First-principles data

formula, symmetry, case, functional, remark, electronic heat capacity coefficient γ [mJ/(mol K²)], measured
Ba2SrRuO6, R-3, -, PBEsol+DMFT, -, 55.39, -
Ta3W2Mo, Cmmm, "(010) slab, 6.8 Å film", PBEsol+DMFT, -, 14.622, -
RuCo3Ag, R3m, at 8 GPa, PBEsol+DMFT, -, 49.195, -
TaFe4Hg, F-43m, -, PBEsol+DMFT, -, 87.42, -
Ta2Co6B, Fm-3m, -, PBEsol+DMFT, -, 31.338, -
Zr2FePd, P4/mmm, "(110) slab, 4.5 Å film", PBEsol+DMFT, -, 8.676, -
Ni4Zn, -, "(110) film, about 12 Å thick ({210} on the underlying cubic axes)", PBEsol+DMFT, -, 64.35, -
Nb2Co4AlGa, P4/mmm, P4/mmm order with 100% unlike pairs, PBEsol+DMFT, -, 55.192, -
VMnIr2, P4/mmm, -, PBEsol+DMFT, -, 29.848, -
Sc5Co4Ga, P4/mmm, "(110) slab, 4.4 Å film", PBEsol+DMFT, -, 38.16, -
TiBi, P4/nmm, -, PBEsol+DMFT, -, 3.976, -
NbFeAs, P-62m, -, PBEsol+DMFT, not the ground state, 21.438, -
molybdenum phosphide (MoP), Cmcm, on the lattice of CrP, PBEsol+DMFT, -, 2.328, "MoP (P-6m2): Sommerfeld coefficient = 2.38 mJ/(mol K²) (from the heat capacity, on a single crystal)"
CaCo2P2, P4/nmm, -, PBEsol+DMFT, -, 9.380, -
Ni4MgSb, C2/m, -, PBEsol+DMFT, -, 13.170, -
L12 Fe3Pt, -, -, PBEsol+DMFT, -, 79.04, -
β-diniobium carbide (Nb2C), -, -, PBEsol+DMFT, -, 2.649, Nb2C (orthorhombic): Sommerfeld coefficient = 0.84 mJ/(mol K²) (low-temperature specific heat)
Pd8TeSe, C2, +1% biaxial strain in the (001) plane, PBEsol+DMFT, -, 16.09, -
Fe2GaB2, Cmmm, -, PBEsol+DMFT, -, 28.360, -
Ta5V2, I4/mmm, -, PBEsol+DMFT, -, 28.063, -
VWMo2Si8, Cmm2, "(010) surface, 3.9 Å film", PBEsol+DMFT, -, 44.86, -
LiRuSb2O6, R3, -, PBEsol+DMFT, -, 24.09, -
Ti2CrMn2Fe, C2/m, -, PBEsol+DMFT, -, 38.796, -
HfCoNiIn, I-4m2, -, PBEsol+DMFT, -, 16.272, -